Simulation summary

1. Tl (space group P6$_{3}$/mmc): HSEsol volume 28.5 A^3/atom [experiment: volume = 28.57 Å³/atom (297 K, diffraction)]
2. Hf2 S8 Se1 Te1 (space group P$\bar{1}$): optB88-vdW volume 22.9 A^3/atom
3. kesterite Ag$_{2}$ZnSiSe$_{4}$: r²SCAN volume 24.1 A^3/atom
4. C2 Fe1 P2 Ru3 Sc2 (space group Cm), (100)-plane biaxial strain: +0.8%: r²SCAN volume 13.3 A^3/atom
5. Cu3 Li2 Ni3 (space group R$\bar{3}$m), (1,1) superlattice: r²SCAN volume 11.0 A^3/atom
6. L12 YTl$_{3}$: GGA-PBEsol volume 25.5 A^3/atom [experiment: volume = 25.63 Å³/atom (diffraction)]
7. In6 Y5 (space group Immm): r²SCAN volume 27.5 A^3/atom
8. Ca2GeTe3 (space group Immm): r2SCAN+rVV10 volume 30.3 A^3/atom
9. Lu1 Se2 Tl1 (space group R$\bar{3}$m): r2SCAN+rVV10 volume 27.4 A^3/atom
10. Y2Rh3PtIn2 (space group P3m1): r²SCAN volume 19.5 A^3/atom
11. Ag1 Al4 Ni1 Pt2 (space group Pmmm): MACE-MPA-0 (machine-learned potential) (remark: doubtful: it relaxed to a cell whose proportions differ from the given one's by over 8%) volume 14.3 A^3/atom
12. PdRu7Ge4 (space group P-3m1): MACE-MPA-0 (machine-learned potential) volume 14.1 A^3/atom